| Crystal | Space group | System | measured | Method | Result |
|---|---|---|---|---|---|
| KNa3Ca4B4O12 | R3 | - | - | a learned potential, harmonic, on a structure that the potential relaxed and DFT didn't | first phononic band gap edge ratio from a machine-learned interatomic potential (upper/lower, 1 when there is no gap) 1.02; ZPE (MLIP) 84.0 meV atom⁻¹; harmonic lattice entropy at 298 K from ML force field phonons 468 J/(mol K) |
| SrCaTe2 | P4/mmm, tetragonal | - | - | LDA | mean linear expansion coefficient α at room temperature 14.67 ppm/K; Gruneisen gamma at room temperature 1.478; heat capacity at room temperature under constant pressure 99.00 J/(mol K); entropy at 298.15 K 170.32 J/(mol K) |
| Cs2Pd3Se5 | R-3m | element: Cs | - | PBEsol, harmonic | PBEsol first phonon gap edge ratio (upper/lower, 1 if gapless) 1.07; ZPE (PBEsol) 22.9 meV atom⁻¹; PBEsol vibrational entropy S_vib at 298 K 448 J/(mol K); phonon band centre of the Cs sublattice (DFT-PBEsol) 39 1/cm; average force constant of the Cs atoms from DFT-PBEsol 13 N/m; one-dimensional root mean square displacement of cesium atoms at 0 K (PBEsol) 0.0585 angstrom |
| SnTaS2 | P-6m2 | - | SnTaS2 (P63/mmc): Sommerfeld coefficient 4.44 mJ/(mol K²) (at a low temperature, from the heat capacity, on a single crystal) | PBEsol with the coupling to phonons | Sommerfeld constant γ 3.46 mJ/(mol K²) |
| TiNb3 | Cmcm | - | Ti0.25Nb0.75 (alloy, Im-3m): Sommerfeld coefficient 10.22 mJ/(mol K²) (normal state, low-temperature specific heat) | PBEsol with the coupling to phonons | Sommerfeld constant γ 30.29 mJ/(mol K²) |
| NiAs-type rhodium monotelluride (RhTe) | - | - | - | PBEsol | lowest optical phonon frequency at Γ (imaginary shown as negative) 80.21 1/cm; mean linear expansion coefficient α at room temperature 11.21 ppm/K; linear thermal expansion coefficient perpendicular to the c axis at room temperature 14.45 ppm/K; c-axis coefficient of thermal expansion (CTE) at room temperature 4.715 ppm/K; Gruneisen gamma at room temperature 2.340; heat capacity at room temperature under constant pressure 50.32 J/(mol K) |
| magnesium dihydroxide (Mg(OH)2) | Pmn2_1, orthorhombic | - | Mg(OH)2 (P-3m1): standard entropy 63.1 J/(mol K) (298 K, heat capacity calorimetry); Mg(OH)2 (brucite, P-3m1): heat capacity 77.03 J/(mol K) (298 K) | r2SCAN+D3, harmonic | ratio of upper to lower edge energy of the lowest-energy phonon gap with the r2SCAN meta-GGA (taken as 1 if gapless) 3.47; phonon zero-point energy computed with the r2SCAN functional 168.8 meV atom⁻¹; r²SCAN-calculated S_vib at 298 K 59.0 J/(mol K); isochoric heat capacity at 298 K from r2SCAN harmonic lattice dynamics 71.0 J/(mol K) |
| YZn5 | P6/mmm, hexagonal | - | - | PET-OMAD-S (machine-learned potential) | lowest optical phonon frequency at Γ (imaginary shown as negative) 78.86 1/cm; mean linear expansion coefficient α at room temperature 18.29 ppm/K; linear thermal expansion coefficient perpendicular to the c axis at room temperature 22.21 ppm/K; c-axis coefficient of thermal expansion (CTE) at room temperature 10.44 ppm/K; Gruneisen gamma at room temperature 1.973; heat capacity at room temperature under constant pressure 148.02 J/(mol K) |
| Tl2CdSnTe4 | I-42m | element: Tl | - | PET-MAD, harmonic (on a structure that the potential relaxed and DFT didn't) | first phononic band gap edge ratio from a machine-learned interatomic potential (upper/lower, 1 when there is no gap) 1.18; ZPE (MLIP) 14.4 meV atom⁻¹; harmonic lattice entropy at 298 K from ML force field phonons 444.8 J/(mol K); constant-volume heat capacity CV at 298 K (MLIP, harmonic approximation) 196.0 J/(mol K); average vibrational frequency of Tl from a machine-learning potential 32 1/cm; one-dimensional root-mean-square displacement of thallium at 298 K (MLIP) 0.246 angstrom |
| Pb3ScF9 | R-3, rhombohedral | - | - | a learned potential, harmonic, on a structure that the potential relaxed and DFT didn't | first phononic band gap edge ratio from a machine-learned interatomic potential (upper/lower, 1 when there is no gap) 1.11; ZPE (MLIP) 38.3 meV atom⁻¹; harmonic lattice entropy at 298 K from ML force field phonons 426 J/(mol K) |
| NaScS2 | R-3m, rhombohedral | - | - | PET-OMAD-S (machine-learned potential) | lowest optical phonon frequency at Γ (imaginary shown as negative) 141.0 1/cm; mean linear expansion coefficient α at room temperature 16.52 ppm/K; linear thermal expansion coefficient perpendicular to the c axis at room temperature 16.55 ppm/K; c-axis coefficient of thermal expansion (CTE) at room temperature 16.47 ppm/K; Gruneisen gamma at room temperature 1.343; heat capacity at room temperature under constant pressure 93.32 J/(mol K) |
| Li2ZnO2 | Cm | - | - | a learned potential, harmonic, on a structure that the potential relaxed and DFT didn't | first phononic band gap edge ratio from a machine-learned interatomic potential (upper/lower, 1 when there is no gap) 1; ZPE (MLIP) 72.7 meV atom⁻¹; harmonic lattice entropy at 298 K from ML force field phonons 80.5 J/(mol K) |